Computed values

When vanadium diselenide (space group P-3m1) (ferromagnetic (10-11) sheets with alternating magnetization) is calculated with rev-vdW-DF2, the atomic volume is 19.6 A^3/atom.
When Hf3BN2 (space group Immm) is calculated with PET-OMAD-S (machine-learned potential), the atomic volume is 12.1 A^3/atom.
We ran mBEEF on Ti4AuSiN2 (space group P-6m2) and found that its atomic volume is 12.6 A^3/atom.
When Au3Cd (space group I4/mmm) is calculated with DFT-PBEsol, the atomic volume is 17.5 A^3/atom. Experimentally, Au3Cd (P4/mmm) has a volume of 17.46 Å³/atom (diffraction).
When Sc3N2S (space group P63/mmc) is calculated with DFT-r2SCAN, the atomic volume is 13.3 A^3/atom.
We ran OFR2 on PdCu4 (space group I4/m) (+2.25% uniaxial deformation along [001]) and found that its atomic volume is 12.1 A^3/atom. When unstrained PdCu4 (P42/m) is measured, the volume is 12.44 Å³/atom (diffraction).
We ran DFT-r2SCAN on KLiSi2O5 (space group P21) and found that its atomic volume is 13.1 A^3/atom. In experiments on KLiSi2O5 (P21), the volume is 12.99 Å³/atom (150 K, diffraction).
We ran DFT (LDA) on B20 PtAl (space group P213) and found that its atomic volume is 14.1 A^3/atom.
When Sr3GeO5 (space group I4cm) is calculated with DFT-r2SCAN, the atomic volume is 14.8 A^3/atom.
When CeCo2P2 (space group I4/mmm) is calculated with DFT-r2SCAN, the atomic volume is 14.3 A^3/atom.
When HfZrN2O (space group I4mm) (external pressure of 3 GPa) is calculated with PET-OMat-S+D3(BJ) (machine-learned potential), the atomic volume is 17.1 A^3/atom.
We ran rVV10 on PbSb (space group R3m) and found that its atomic volume is 38.3 A^3/atom.
We ran DFT-r2SCAN on Y2CSb (space group P63/mmc) and found that its atomic volume is 22.1 A^3/atom.
When GdRu4Sn4Sb2 (space group I-42m) is calculated with DFT-r2SCAN, the atomic volume is 21.0 A^3/atom.
We ran r2SCAN+U+rVV10 on orthorhombic copper germanate and found that its atomic volume is 11.6 A^3/atom. When it is measured, the volume is 11.98 Å³/atom (diffraction).
When Sc2AlN3 (space group C2/m) is calculated with DFT-PBEsol, the atomic volume is 10.3 A^3/atom.
We ran DFT-r2SCAN on TaAg8 (space group I4/mmm) (remark: doubtful) and found that its atomic volume is 17.5 A^3/atom.
We ran r2SCAN+rVV10 on CsZrSe2F (space group P21/m) and found that its atomic volume is 28.2 A^3/atom.
When Hf5Sb9 (space group P4/n) is calculated with DFT-r2SCAN, the atomic volume is 24.1 A^3/atom.
When Ti2Mo2Rh (space group I4/mmm) is calculated with DFT-r2SCAN, the atomic volume is 15.3 A^3/atom.
When In4GaBN6 (space group P3) is calculated with DFT-r2SCAN, the atomic volume is 12.9 A^3/atom.
When Rh6Zn5B (space group Immm) is calculated with DFT-r2SCAN, the atomic volume is 12.7 A^3/atom.
When SrIn4Bi2 (space group C2/m) is calculated with DFT-HSE06, the atomic volume is 29.9 A^3/atom.
When NbV2SiC4 (space group P3m1) is calculated with DFT-HSE06, the atomic volume is 11.6 A^3/atom.
We ran DFT-r2SCAN on ordered In0.8Al0.2N (space group I-4m2) and found that its atomic volume is 14.4 A^3/atom.
When CaLaRh4Sn2 (space group P-6m2) is calculated with DFT-r2SCAN, the atomic volume is 20.5 A^3/atom.
When Ba2UCuO6 (space group I4/m) is calculated with DFT-r2SCAN, the atomic volume is 14.9 A^3/atom.
When Al2PAs (space group R-3m) is calculated with DFT-PBEsol, the atomic volume is 22.3 A^3/atom.
We ran r2SCAN+rVV10 on Ag2BiGeO5 (space group P-1) and found that its atomic volume is 15.0 A^3/atom.
We ran DFT-r2SCAN on Pd2Se3 (space group R-3c) and found that its atomic volume is 20.4 A^3/atom.
We ran MACE-MPA-0 (machine-learned potential) on SrCa2Zn2 (space group Cmmm) and found that its atomic volume is 31.7 A^3/atom.
When TbTiGe (space group I4/mmm) is calculated with DFT-r2SCAN, the atomic volume is 21.2 A^3/atom. As measured, TbTiGe (P4/nmm) has a volume of 21.07 Å³/atom (diffraction).